Simulation summary

## rock-salt zirconium carbide (ZrC) (Fm-3m), at 1.5 GPa
PET-OMAD-S (machine-learned potential) results
remark: doubtful: the result may have an error that comes from the set-up or the analysis
molar heat capacity at constant pressure and 300 K: 38.04 J/(mol K)
entropy at 298.15 K: 34.40 J/(mol K)
measured: ZrC (B1, Fm-3m) at ambient pressure: heat capacity 37.8 J/(mol K); ZrC (Fm-3m) at ambient pressure: standard entropy 7.96 cal/(mol K) (single crystal, 298.15 K)

## Sn7Ge (P-43m)
PBEsol results
molar heat capacity at constant pressure and 300 K: 193.44 J/(mol K)
entropy at 298.15 K: 344.24 J/(mol K)

## chalcopyrite copper indium telluride (CuInTe2)
PBEsol results
molar heat capacity at constant pressure and 300 K: 97.28 J/(mol K)
entropy at 298.15 K: 173.40 J/(mol K)
measured: standard entropy 180.8 J/(mol K) (298 K, integrated from measured Cp, low-temperature calorimetry)

## rock-salt RbBr (Fm-3m), at 3 GPa
PBE results
molar heat capacity at constant pressure and 300 K: 50.20 J/(mol K)
entropy at 298.15 K: 99.64 J/(mol K)
measured: RbBr (Fm-3m) at ambient pressure: heat capacity 52.84 J/(mol K) (298 K), standard entropy 109.96 J/(mol K) (298 K)

## alpha-lithium gallate (LiGaO2) (R-3m)
PBEsol results
molar heat capacity at constant pressure and 300 K: 78.84 J/(mol K)
entropy at 298.15 K: 65.92 J/(mol K)
long-wavelength index of refraction (isotropic average): 1.933
birefringence Δn (n<sub>e</sub> − n<sub>o</sub>): -0.156
measured: LiGaO2 (Pna21): refractive index 1.7477 (single crystal, at 500 nm, least principal value)

## Sr (Fm-3m)
PBE results
remark: doubtful: the result may have an error that comes from the set-up or the analysis
molar heat capacity at constant pressure and 300 K: 25.33 J/(mol K)
entropy at 298.15 K: 53.83 J/(mol K)
measured: heat capacity 26.8 J/(mol K) (298 K), standard entropy 55 J/(mol K) (298.15 K, evaluated compilation)